Within GGA-PBEsol, Nb1 Rh1 (P2/m) is found to have a heat of formation of -0.4 eV per atom.
Fe2 Pd2 Pt1 (Immm) was studied in r2SCAN meta-GGA, where its heat of formation equals -0.2 eV per atom.
Within r2SCAN meta-GGA, Ni1 Rh1 Si4 (R3̄m) is found to have a volume per atom of 14 Å³/atom.
Within HSE06 hybrid DFT, Ba2 O6 Pu1 Ta1 (Fm3̄m) is found to have a calculated electronic band gap of 2.0 eV.
Cs2Sr(CO3)2 (R-3m) was studied in HSE06 hybrid DFT, where its calculated Eg (direct) equals 6.27 eV.
Al1 Au5 Cu4 (P4/m) was studied in r2SCAN meta-GGA, where its modulus of rigidity (G) equals 27 GPa and its E equals 76 GPa.
Lu1 P1 Pt1 (P6̄m2) was studied in PET-OMAD-S (machine-learned potential), where its softest optical mode frequency at q = 0 (negative if unstable) equals 91.88 cm^-1.
Within r²SCAN+rVV10, the (101̄3) facet of 1T-VSe₂ (P3̄m1) (outermost layer Se, subsurface Se, V and Se) is found to have an electron work function of 5.7 eV. When VSe2 (P-3m1) is measured, the work function is 5 eV (film, 1 layer, 300 K, synchrotron photoemission).
Within r²SCAN+rVV10, Nb1 Ni2 Se2 Te1 (P2₁/m) is found to have a calculated monolayer bandgap Eg of 0.00 eV.
Within r²SCAN+SOC, Ba3P4 (Fdd2) (remark: The undoped crystal's own electrons and holes change the coefficient by 10 μV/K or more up to 10¹⁸ per cm³ at 600 K and up to 10¹⁹ at 900 K, and the second set's often at heavier doping and lower temperature too. Those values, of which some even have their sign reversed, hang on the gap, and on giving electrons and holes the same relaxation time. r2SCAN usually makes a gap too narrow. HSE06 gives these bands a gap of 1.09 eV) is found to have an undoped Seebeck coefficient α at 300 K (scattering rate ∝ DOS) of -137 uV/K, an undoped Seebeck coefficient α at 600 K (scattering rate ∝ DOS) of -153 uV/K and an undoped Seebeck coefficient α at 900 K (scattering rate ∝ DOS) of -194 uV/K.
C1 Dy1 Ru2 Si1 (Cmcm) was studied in r2SCAN meta-GGA, where its Ru–C nearest-neighbor distance equals 1.86 Å, its Ru–Si nearest-neighbor distance equals 2.45 Å and its Dy–C nearest-neighbor distance equals 2.65 Å.
TaW2Nb (Pm) was studied in PET-OMAD-S (machine-learned potential), where its bulk modulus B equals 223 GPa.
Within r²SCAN+U, B4 Bi1 Mn3 O12 (C2) is found to have a saturation magnetization of 0.23 T.
rutile-type RhO₂ was studied in r2SCAN meta-GGA (remark: metallic, and in good metals electrons carry most of the heat), where its Wiedemann–Franz estimate of the electron thermal conductivity in PBEsol at 300 K equals 70 W/m·K, its Pugh's ductility index (B/G) equals 2.92, its speed of sound (longitudinal) equals 7.21 km s⁻¹, its shear sound velocity equals 3.50 km s⁻¹, its average sound velocity equals 3.93 km s⁻¹, its Debye temperature (ΘD) equals 536 K and its minimum lattice thermal conductivity κ_min equals 1.7 W/m·K.
Ga1 Pt1 Y2 (P4/mmm) was studied in r2SCAN meta-GGA, where its optical dielectric constant (real part, 633 nm) equals -1.1 and its imaginary part of the dielectric function at 633 nm equals 16.
Within Boltzmann equation in r²SCAN, Ge3SiO8 (C2/m) (temperature: 300) is found to have a lattice thermal conductivity (κxx + κyy + κzz)/3 at 300 K (r2SCAN, BTE) of 36.01 W/m·K, a lowest directional κL at 300 K (r2SCAN) of 29.6 W/m·K, a ratio of maximum to minimum directional lattice thermal conductivity at 300 K from the Boltzmann transport equation with the r2SCAN functional of 1.49, a mean phonon Γ/ω at 300 K (r2SCAN BTE) of 0.81 % and an off-diagonal fraction κOD/κL at 300 K (BTE, r2SCAN) of 1.17 %.
La1 Si6 Sr2 (P6/mmm) was studied in r2SCAN meta-GGA, where its ħω_p equals 4.91 eV, its root mean square (RMS) electron velocity on the Fermi surface equals 6.32 ×10⁵ m/s, its bulk resistivity × electron mean free path equals 13.6 ×10⁻¹⁶ Ω m², its minimum plasma energy ħω_p equals 3.11 eV, its maximum Drude plasma frequency equals 5.60 eV and its ρλ product along the best axis equals 10.6 ×10⁻¹⁶ Ω m².
Within HSE06+SOC, In₀.₁₂₅Al₀.₅₆₂₅Ga₀.₃₁₂₅N/AlₓGa₁₋ₓN (x = 0.125), pseudomorphic on GaN(101̄0) (remark: this method failed a lab check: barrier for holes) is found to have a valence-band offset (In₀.₁₂₅Al₀.₅₆₂₅Ga₀.₃₁₂₅N minus Al₀.₁₂₅Ga₀.₈₇₅N) of -0.225 eV.
Within r²SCAN+rVV10 with HSE06 band edges, the point defect Cr_Ga in Ga1 P1 Si1 Sr2 (P2₁/m) is found to have a (−/0) defect level above the top of the valence band of 0.41 eV and a (−/0) defect level below the bottom of the conduction band of 0.03 eV.
Bi1 Pd7 (Fm3̄m) was studied in r2SCAN meta-GGA, where its reflectance at 450 nm equals 59 %, its reflectance at 550 nm equals 61 %, its reflectance at 633 nm equals 67 % and its reflectance at 650 nm equals 67 %.
Within BLYP, Mo8 Ni1 (I4/mmm) is found to have a DOS near EF (about ±0.2 eV) of 1.107 states/eV per atom.
Ge1 O4 Si1 (P2/c) was studied in r2SCAN meta-GGA, where its mean distance between the silicon site and the 6 closest atoms equals 1.786 Å.
N-type carriers in Be2 La2 O5 (C2/c) was studied in HSE06+SOC, where its S (300 K, doping 1e+18 cm⁻³) equals -654 uV/K, its S (300 K, doping 1e+19 cm⁻³) equals -456 uV/K, its S (300 K, doping 1e+20 cm⁻³) equals -262 uV/K and its S (300 K, doping 1e+21 cm⁻³) equals -91 uV/K.
LiTa3O8 (P21/c) was studied in r2SCAN meta-GGA, where its 5d-projected electron count per Ta site in the occupied bands equals 2.3, its mean energy of the filled tantalum 5d states measured from the valence band edge equals -3.53 eV, its 2p-projected electron count per O site in the occupied bands equals 4.9 and its mean energy of the filled oxygen 2p states measured from the valence band edge equals -2.19 eV.
F12 Mn1 Mo2 (P1̄) was studied in r²SCAN+U+rVV10, where its electron DOS mass mde equals 25 m_e, its CB effective density of states at 300 K equals 3.2e+21 cm^-3, its energy offset of the next same-spin conduction band equals 0.00 eV, its hole effective mass equals 48 m_e, its effective hole mass in the layer plane equals 33 m_e and its hole DOS mass mdh equals 16 m_e.
Within r²SCAN+rVV10, P1 Se1 (P2₁/c) is found to have an rms vibrational amplitude of phosphorus along a single axis at T = 298 K of 0.163 Å and an rms vibrational amplitude of selenium along a single axis at T = 298 K of 0.172 Å.
Within r2SCAN meta-GGA, Ca3PdP2 (Pnma) is found to have an energy separation between the two highest valence bands of 0.00 eV.
Within r2SCAN meta-GGA, Nb5 Rh2 V1 (P4̄m2) (remark: metallic, and in good metals electrons carry most of the heat) is found to have a Pugh's ductility index (B/G) of 2.26, a speed of sound (longitudinal) of 6.06 km s⁻¹, a shear sound velocity of 3.19 km s⁻¹, an average sound velocity of 3.57 km s⁻¹, a Debye temperature (ΘD) of 418 K and a minimum lattice thermal conductivity κ_min of 1.1 W/m·K.
Within r2SCAN meta-GGA, B1 Fe5 (P6̄m2) is found to have a heat of formation of 0.2 eV per atom.
KCu(CO3)F (Pmc21) was studied in r²SCAN and HSE06, where its largest thickness-shear coupling k² equals 6.7 %, its highest transverse thin-film piezoelectric coefficient e31,f equals 0.49 C/m² and its maximum energy harvesting figure of merit equals 4.5 GPa.
rhombohedral BiAlO₃ (R3c) was studied in r2SCAN meta-GGA, where its main component Vzz of the EFG tensor at Bi equals -36.3 ×10²¹ V/m², its bismuth electric field gradient (EFG) asymmetry parameter equals 0.00, its Bi quadrupolar coupling constant CQ (absolute value) equals 370 MHz, its Bi NQR frequency ν_NQR (highest line) equals 61.7 MHz, its main component Vzz of the EFG tensor at Al equals 0.43 ×10²¹ V/m² and its aluminum electric field gradient (EFG) asymmetry parameter equals 0.00.
Al1 B2 O6 Sc1 (R3̄) (temperature: 300) was studied in Boltzmann equation in PET-MAD, on a structure that the potential relaxed and DFT didn't, where its off-diagonal share of the lattice thermal conductivity at 300 K in an MLIP-based BTE calculation equals 2.14 %, its four-phonon scattering rate normalized to the total rate for heat-carrying phonons at 300 K (BTE with MLP force constants) equals 3.3 %, its MFP below which phonons contribute 50% of κ_lat at 300 K (ML potential, BTE) equals 36.1 nm, its κL along a at 300 K (MLIP, BTE) equals 19.72 W/m·K, its lattice thermal conductivity along the b axis at 300 K from the Boltzmann transport equation with a machine-learning potential equals 19.72 W/m·K and its κph ∥ c (300 K, BTE, ML potential) equals 18.84 W/m·K.